formula & space group & functional & result & observed \\
\hline
Ba2NpMoO6 & C2/m & HSE06 & maximum absolute site-projected moment within Np spheres 1.80 μB; maximum absolute site-projected moment within Mo spheres 1.62 μB & - \\
C$_{8}$H$_{10}$CuN$_{4}$O$_{6}$ & P$\bar{1}$, no. 2 & HSE06 & maximum absolute site-projected moment within Cu spheres 0.76 μB & - \\
Na$_{2}$LiSnBr$_{6}$ & R3, no. 146 & HSE06 & maximum absolute site-projected moment within Sn spheres 0.25 μB & - \\
La$_{7}$TcCl$_{12}$ & R$\bar{3}$, no. 148 & HSE06 & maximum absolute site-projected moment within Tc spheres 0.24 μB; maximum absolute site-projected moment within La spheres 0.17 μB & - \\
Li$_{5}$CrCl$_{8}$ & Cmmm, no. 65 & HSE06 & maximum absolute site-projected moment within Cr spheres 2.78 μB & - \\
BaSr$_{4}$Fe$_{5}$O$_{15}$ & P4/mmm, no. 123 & HSE06 & maximum absolute site-projected moment within Fe spheres 3.58 μB & - \\
Ba$_{2}$Mg$_{2}$MnF$_{10}$ & C2/m, no. 12 & HSE06 & maximum absolute site-projected moment within Mn spheres 4.20 μB & - \\
Ag2Ni2PtO6 & C2/m & HSE06 & maximum absolute site-projected moment within Ni spheres 1.44 μB; maximum absolute site-projected moment within Ag spheres 0.18 μB; maximum absolute site-projected moment within O spheres 0.10 μB & - \\
La2CuTi3O10 & I-4m2 & HSE06 & maximum absolute site-projected moment within Cu spheres 0.75 μB & - \\
LiAc$_{2}$PtO$_{6}$ & P2$_{1}$/c, no. 14 & HSE06 & maximum absolute site-projected moment within Pt spheres 0.38 μB; maximum absolute site-projected moment within O spheres 0.10 μB & - \\
Cs$_{2}$CaMnF$_{6}$ & Fm$\bar{3}$m, no. 225 & HSE06 & maximum absolute site-projected moment within Mn spheres 4.31 μB & - \\
TiCl$_{3}$ & C2/c, no. 15 & HSE06 & maximum absolute site-projected moment within Ti spheres 0.81 μB & - \\
Ba$_{2}$NiRhO$_{6}$ & Fm$\bar{3}$m, no. 225 & HSE06 & maximum absolute site-projected moment within Ni spheres 1.73 μB; maximum absolute site-projected moment within Rh spheres 1.33 μB; maximum absolute site-projected moment within O spheres 0.24 μB & - \\
FeGe$_{2}$ & P4$_{2}$/mnm, no. 136 & HSE06 & maximum absolute site-projected moment within Fe spheres 1.56 μB & FeGe2 (tetragonal Al2Cu type, I4/mcm): ordered moment 1.2 μB (for Fe) \\
RbIrHCl6 & Pm & HSE06 & maximum absolute site-projected moment within Ir spheres 0.56 μB & - \\
Fr$_{2}$CrI$_{6}$ & Fm$\bar{3}$m, no. 225 & HSE06 & maximum absolute site-projected moment within Cr spheres 3.19 μB & - \\
Tl$_{2}$In$_{2}$CrCl$_{6}$ & C2/m, no. 12 & HSE06 & maximum absolute site-projected moment within Cr spheres 3.46 μB & - \\
HgNi2I6 & P-31m & HSE06 & maximum absolute site-projected moment within Ni spheres 1.56 μB & - \\
Rb$_{2}$CrI$_{5}$ & Cm, no. 8 & HSE06 & maximum absolute site-projected moment within Cr spheres 3.14 μB & - \\
Ti2I3Br & Pmn21 & HSE06 & maximum absolute site-projected moment within Ti spheres 1.62 μB & - \\
Ca$_{3}$Fe$_{2}$O$_{6}$ & I4/mmm, no. 139 & HSE06 & maximum absolute site-projected moment within Fe spheres 3.77 μB; maximum absolute site-projected moment within O spheres 0.19 μB & - \\
Ba2MgMo4O10(SeO3)4 & P1 & HSE06 & maximum absolute site-projected moment within Mo spheres 0.42 μB; maximum absolute site-projected moment within O spheres 0.12 μB & - \\
Ba$_{7}$CoV$_{6}$O$_{21}$Cl$_{4}$ & Cmcm, no. 63 & HSE06 & maximum absolute site-projected moment within Co spheres 2.63 μB & - \\
Rb2V3O8 & P4bm & HSE06 & maximum absolute site-projected moment within V spheres 0.68 μB & - \\